Computed values

When Cl on O's site next to interstitial H in α-Al2O3 (R-3c) is calculated with HSE (remark: a lower state of Cl_O–H_i(+3) may be missing), the magnetic moment (q = +3) is 1 μ_B.
When non-crystalline boron-carbon-nitrogen (45 at.% B, 10 at.% C and 45 at.% N, mass density 1.925 g cm⁻³) is calculated with r²SCAN+rVV10 (remark: a learned potential made the glass), the average B Born effective charge Z* is 2.02 e, the average C Born effective charge Z* is 0.02 e and the average N Born effective charge Z* is -2.02 e.
We ran vdW-DF3-opt1 on gallium nitride (GaN) and found that its enthalpy of formation is -0.63 eV/atom. In the lab, GaN (P63mc) shows a formation enthalpy of -160 kJ/mol (298 K, thermochemical tables).
When AgGaSiS4 (I-4) is calculated with r²SCAN, the n_o is 2.341 and the refractive index for light polarized along the c axis is 2.324.
When VW3(PO4)6 (P1) is calculated with r²SCAN+U, the energy above hull (E_hull) is 3 meV per atom and the calculated density is 4.17 g/cm3.
We ran HSE on the (001) face of barium yttrium copper oxide (BaY2CuO5) (Pnma) (terminated by Ba over O, from the bulk band edges) and found that its conduction band minimum below the vacuum level is 1.07 eV.
We ran r²SCAN on cadmium indium aluminum telluride (CdInAlTe4) (I-4) and found that its calculated density is 5.26 g/cm3, its decomposition energy (negative if stable) is -2 meV per atom and its cohesive energy (E_coh) is 2.86 eV/atom.
When strontium indium nitride (Sr2InN) (Cmcm) is calculated with r²SCAN+rVV10, the plasma energy ħω_p is 2.51 eV, the root-mean-square Fermi velocity is 3.99 ×10⁵ m/s, the λ × ρ_0 is 34.4 ×10⁻¹⁶ Ω m², the smallest principal plasma frequency is 0.81 eV, the plasma frequency along the direction where it is highest is 3.58 eV and the resistivity × MFP along the best axis is 18.3 ×10⁻¹⁶ Ω m².
When p-type carriers in ordered Hg0.75Cd0.25Te (Pmn2_1) is calculated with r²SCAN with spin–orbit coupling (remark: The undoped crystal's own electrons and holes change the coefficient by 10 μV/K or more up to 10¹⁹ per cm³ at 300 K, up to 10¹⁹ at 600 K and up to 10²⁰ at 900 K, and the second set's often at heavier doping and lower temperature too. Those values, of which some even have their sign reversed, hang on the gap, and on giving electrons and holes the same relaxation time. r2SCAN can close a real gap), the maximum power factor divided by relaxation time at 300 K is 3.6 ×10¹⁰ W/(m K² s), the maximum power factor divided by relaxation time at 600 K is 11 ×10¹⁰ W/(m K² s) and the maximum power factor divided by relaxation time at 900 K is 19 ×10¹⁰ W/(m K² s).
When La3GaN (Pm-3m) is calculated with r²SCAN+rVV10, the ħω_p (intraband, unscreened) is 3.41 eV, the position of the lowest plasmon resonance is 11.18 eV, the −ε′/ε″ (633 nm) is 0.33, the solar absorptance of an opaque sample is 45 %, the visible light transmittance of a 10 nm film is 31 % and the absorptive part ε_2 of the interband dielectric function averaged from 800 to 2500 nm is 23.
We ran r²SCAN on manganese platinum germanide (MnPtGe) (Pnma) and found that its average Bader charge of Mn is 0.98 e, its average Bader charge of Pt is -1.33 e and its average Bader charge of Ge is 0.34 e.
We ran r²SCAN on the Y-Ni-Ga compound Y2Ni5Ga4 (Fmmm) and found that its Ga 4p electron count per atom (filled states) is 2.5 and its E_F-referenced center of mass of the occupied Ga 4p partial DOS is -3.34 eV.